## ZnBi (P63mc, 4 atoms per cell, diffraction)
Experimental results
unit-cell volume: 133.8 Å³

## Fe2O3 (β, cubic, Ia-3, Z = 16)
Experimental results
unit-cell volume: 831.6 Å³

## CsNaMoH4O6 (P212121, Z = 4, 295 K, diffraction)
Experimental results
unit-cell volume: 752.6 Å³

## SrFe12O19 (magnetoplumbite (M-type), P63/mmc, 64 atoms per cell, 298 K)
Experimental results
unit-cell volume: 685.8 Å³

## Mg2Pb (antifluorite, Fm-3m, Z = 4)
Experimental results
unit-cell volume: 314.3 Å³

## YSb2O4Cl (P4212, Z = 4, single crystal, single-crystal XRD)
Experimental results
unit-cell volume: 525.9 Å³

## Hf2Zn (MoSi2 type, I4/mmm, Z = 2)
Experimental results
unit-cell volume: 118.4 Å³

## ZrRuSi (P-62m, 9 atoms per cell)
Experimental results
unit-cell volume: 142.1 Å³

## NaZnP2HClO7 (P41212, Z = 8, diffraction)
Experimental results
unit-cell volume: 1213 Å³

## Zr(WO4)2 (P213, Z = 4, 302 K, diffraction)
Experimental results
unit-cell volume: 767.3 Å³

## SrMnBi2 (I4/mmm, Z = 4, 295 K, neutron diffraction)
Experimental results
unit-cell volume: 484.8 Å³

## Rb (Im-3m, 2 atoms per cell, 5 K, diffraction)
Experimental results
unit-cell volume: 174.2 Å³